First-principles data

When K2NiF4-type Ca2SiO4 is calculated with PBEsol ΔSCF, scaled to measurement, the estimated energy of the first Ce³⁺ 4f–5d absorption band is 3.45 eV. We ran r²SCAN+rVV10 on the orthorhombic ZnBe2Se3(110) surface (space group Cmc21, No. 36) and found that its surface energy σ is 0.59 J m⁻². We ran r2SCAN meta-GGA on tetragonal Ca2Pd4GaGe3 (space group P-4m2, No. 115) and found that its mean Bader effective charge Q_B of Ca is 1.44 e, its mean Bader effective charge Q_B of Pd is -0.77 e, its mean Bader effective charge Q_B of Ga is 0.30 e and its mean Bader effective charge Q_B of Ge is -0.03 e. When antisite Te on the Zn sublattice in sphalerite ZnTe (in the growth that favours it most) is calculated with r²SCAN+rVV10 with HSE06 band edges, the formation energy with the Fermi level at midgap is 1.85 eV.